r²SCAN gives L21 Ru$_2$MnGa a heat capacity at constant pressure at 300 K of 95.2 J/(mol K), a specific heat at 300 K of 0.291 J/(g K) and an electrons part of heat capacity of 1.6 J/(mol K).
PBEsol+DMFT gives TaW$_2$Ru [Fm$\bar{3}$m, no. 225] an electronic heat capacity coefficient γ of 8.664 mJ/(mol K²).
r2SCAN+rVV10 gives Y8Si3AsTe4 [R-3m] an energy above hull of 0.0 meV/atom, a cohesive energy of 5.34 eV/atom, a states at Fermi level of 0.17 per eV per atom, an unenhanced Sommerfeld coefficient of 6.4 mJ/(mol K²), a density of 5.29 g/cm³ and a formation energy with spin-orbit coupling of -1.444 eV/atom.
r²SCAN predicts that La$_8$Ru$_3$Ir [Cm, no. 8] has an energy above hull of 87 meV/atom, a cohesive energy of 5.11 eV/atom, a states at Fermi level of 0.71 per eV per atom, an unenhanced Sommerfeld coefficient of 20.2 mJ/(mol K²), a density of 6.25 g/cm³ and a formation energy with spin-orbit coupling of -0.312 eV/atom.
r²SCAN gives CuAuSe$_2$S$_2$ [P2$_1$/m, no. 11] an isochoric heat capacity (50 K) of 47.4 J/(mol K), an isochoric heat capacity (100 K) of 91.2 J/(mol K), an isochoric heat capacity (200 K) of 127.8 J/(mol K), an isochoric heat capacity (298 K) of 138.6 J/(mol K), an isochoric heat capacity (600 K) of 147.0 J/(mol K) and an isochoric heat capacity (1000 K) of 148.8 J/(mol K).
r2SCAN+rVV10 predicts that Ba2InBiO [P21/m] has a vibrational entropy (50 K) of 44.0 J/(mol K), a vibrational entropy (100 K) of 100.0 J/(mol K), a vibrational entropy (200 K) of 172.5 J/(mol K), a vibrational entropy (298 K) of 218.5 J/(mol K), a vibrational entropy (600 K) of 303.5 J/(mol K) and a vibrational entropy (1000 K) of 367.0 J/(mol K).
PBEsol+DMFT gives the (010) surface of TiCoNi2Al2 [Cmmm] (18.6 Å film) an electronic heat capacity coefficient γ of 6.804 mJ/(mol K²).
r²SCAN gives Sc8As4Se3 [C2/m] an energy above hull of 52 meV/atom, a cohesive energy of 5.00 eV/atom, a states at Fermi level of 0.48 per eV per atom, an unenhanced Sommerfeld coefficient of 16.9 mJ/(mol K²) and a density of 4.65 g/cm³.
r²SCAN predicts that Y2S3 [Pnma] has an isochoric heat capacity (50 K) of 24.0 J/(mol K), an isochoric heat capacity (100 K) of 66.5 J/(mol K), an isochoric heat capacity (200 K) of 103.5 J/(mol K), an isochoric heat capacity (298 K) of 114.5 J/(mol K), an isochoric heat capacity (600 K) of 122.0 J/(mol K) and an isochoric heat capacity (1000 K) of 123.5 J/(mol K).
r²SCAN gives LaMgPbH [P4/nmm, no. 129] an energy above hull of 0.0 meV/atom, a cohesive energy of 3.36 eV/atom, a states at Fermi level of 0.05 per eV per atom, an unenhanced Sommerfeld coefficient of 0.44 mJ/(mol K²), a density of 7.04 g/cm³ and a formation energy with spin-orbit coupling of -0.677 eV/atom.
Experimentally, Cu2ZnSnSe4 (I-4) has a linear thermal expansion coefficient of 11.3 10⁻⁶/K (300 to 773 K, high-temperature powder XRD). PET-OMAD-S (machine-learned potential) gives stannite-type Cu$_2$ZnSnSe$_4$ a lowest optical phonon at the zone centre (negative if imaginary) of 59.15 cm⁻¹, a mean linear thermal expansion coefficient at 300 K of 8.156 10⁻⁶/K, a mean Grüneisen parameter at 300 K of 0.883, a heat capacity at constant pressure at 300 K of 191.84 J/(mol K) and an entropy at 298.15 K of 309.28 J/(mol K).
r²SCAN predicts that Sc2RuGaC [P4/mmm] has an energy above hull of 66 meV/atom, a cohesive energy of 5.56 eV/atom, a states at Fermi level of 0.48 per eV per atom, an unenhanced Sommerfeld coefficient of 5.65 mJ/(mol K²) and a density of 5.72 g/cm³.
r²SCAN predicts that CaGa$_2$Al [Pnma, no. 62] has an energy above hull of 16 meV/atom, a cohesive energy of 3.30 eV/atom, a states at Fermi level of 0.26 per eV per atom, an unenhanced Sommerfeld coefficient of 2.44 mJ/(mol K²) and a density of 4.07 g/cm³.
r2SCAN+rVV10 gives Ag$_2$SnTeS$_2$ [Cmc2$_1$, no. 36] an isochoric heat capacity (50 K) of 68.4 J/(mol K), an isochoric heat capacity (100 K) of 105.0 J/(mol K), an isochoric heat capacity (200 K) of 133.2 J/(mol K), an isochoric heat capacity (298 K) of 141.6 J/(mol K), an isochoric heat capacity (600 K) of 147.6 J/(mol K) and an isochoric heat capacity (1000 K) of 148.8 J/(mol K).
harmonic phonons (r2SCAN+U, with PBEsol+U's Born charges) gives SnVO$_4$ [Cmmm, no. 65] a ratio of the lowest phonon gap's upper edge to its lower (1 if there is no gap) by r2SCAN+U of 1, a zero-point energy by r2SCAN+U of 73.2 meV per atom, a vibrational entropy at 298 K by r2SCAN+U of 98.4 J/(mol K) and a harmonic heat capacity at 298 K by r2SCAN+U of 109.8 J/(mol K).
r²SCAN predicts that ZrFeSi [Pnma, no. 62] has a vibrational entropy (50 K) of 3.3 J/(mol K), a vibrational entropy (100 K) of 17.7 J/(mol K), a vibrational entropy (200 K) of 50.1 J/(mol K), a vibrational entropy (298 K) of 75.0 J/(mol K), a vibrational entropy (600 K) of 123.9 J/(mol K) and a vibrational entropy (1000 K) of 161.4 J/(mol K).